First-principles data

| Crystal | Symmetry | Case | Functional | Remark | Volume [Å3/atom] | experiment |
|---|---|---|---|---|---|---|
| Sc2RuAl | Fm-3m | - | SOGGA11 | - | 18.4 | - |
| sodium tantalum nitride (NaTaN$_2$) | Fd-3m | - | r²SCAN | - | 11.4 | - |
| Cd4Te3Se | P-43m | - | r²SCAN | - | 33.6 | - |
| barium rhodium oxide (Ba$_3$RhO$_5$) | P4/mbm | - | r²SCAN | - | 17.9 | - |
| yttrium iridium oxide (Y$_2$IrO$_6$) | P4$_2$/mnm | - | r²SCAN | - | 13.5 | - |
| Ba$_4$RhAu$_2$ intermetallic | C2/m | - | r²SCAN | - | 39.1 | - |
| Sc$_6$RuPd intermetallic | I4/mmm | - | r²SCAN | - | 21.1 | - |
| Zr$_2$N$_2$S | P6$_3$/mmc | - | HSE | - | 14.4 | volume = 14.47 Å³/atom (diffraction) |
| indium thallium fluoride (InTlF$_6$) | P3 | - | r²SCAN | doubtful: it relaxed to a cell whose proportions differ from the given one's by over 8% | 15.0 | - |
| Na2Si2O5 | P21/c | - | r²SCAN | - | 12.9 | volume = 13.64 Å³/atom (diffraction) |
| sodium uranium ruthenium nitride (Na$_4$U$_3$RuN$_8$) | R-3m | - | r²SCAN | - | 13.8 | - |
| Au$_3$Cu intermetallic | Pmmn | - | EAM (force field) | - | 15.8 | Au3Cu (Pm-3m): volume = 17.07 Å³/atom (diffraction) |
| Ni$_3$Fe$_2$TeO$_9$ | P3c1 | - | r²SCAN+U | - | 10.4 | - |
| Ag$_9$Cu intermetallic | C2/m | - | GFN1-xTB (tight binding) | - | 18.5 | - |
| strontium bismuth plutonium oxide (SrBi$_2$PuO$_8$) | Cmmm | - | r²SCAN | - | 16.0 | - |
| Ca$_2$FeSbO$_6$ | P2$_1$/m | - | r²SCAN+U | - | 11.7 | - |
| Cu$_9$Mg$_2$InSn$_4$Te$_{16}$ | P-4 | - | r²SCAN+rVV10 | - | 29.1 | - |
| BaTi$_5$Al$_3$ intermetallic | P2$_1$/m | - | r²SCAN | - | 21.4 | - |
| Ag$_5$Pb intermetallic | R32 | - | EAM (force field) | - | 19.3 | - |
| Ti$_5$MnGa$_2$ intermetallic | I4/mmm | - | r²SCAN | - | 15.5 | - |
| ZrTiClF$_5$ | I4mm | - | GGA-PBEsol | not the ground state | 18.4 | - |
| sodium aluminum selenide (NaAlSe$_2$) | I-42d | - | r²SCAN | - | 26.2 | NaAlSe2 (C2/c): volume = 24.88 Å³/atom (diffraction) |
| thallium fluoride (TlF$_4$) | C2/m | - | r²SCAN+rVV10 | - | 15.4 | - |
| KCu3S2 | C2/m | - | r²SCAN | - | 17.7 | volume = 18.23 Å³/atom (diffraction) |
| Sc$_3$NiPt$_2$ intermetallic | P-3m1 | - | r²SCAN | - | 17.1 | - |
| In$_2$GeS$_5$ | C2/m | - | r²SCAN | - | 24.5 | - |
| lead diselenide (PbSe$_2$) | Pa-3 | - | r²SCAN+rVV10 | - | 30.8 | - |
| niobium selenide (Nb$_3$Se$_5$) | P1 | - | r²SCAN | - | 21.0 | - |
| cesium silver gold telluride (Cs$_2$AgAuTe$_2$) | P-6m2 | +0.5% [0001] uniaxial strain | BEEF-vdW | - | 40.1 | - |
| MgZnGe$_2$As$_4$ | I-4 | - | GGA-PBEsol | - | 23.5 | - |
| mercury cadmium ruthenium telluride (Hg$_8$Cd$_3$RuTe$_{12}$) | P1 | - | r²SCAN+rVV10 | - | 34.0 | - |
| 21H-silicon carbide | - | (0001)-plane biaxial strain: -1.5% | r²SCAN+D3(BJ) | - | 10.0 | unstrained SiC (R3m): volume = 10.35 Å³/atom (diffraction) |